Bromine (Br)'s first ionization energy is 11.81 eV.

The measured first ionization energy of rubidium (Rb) is 4.18 eV.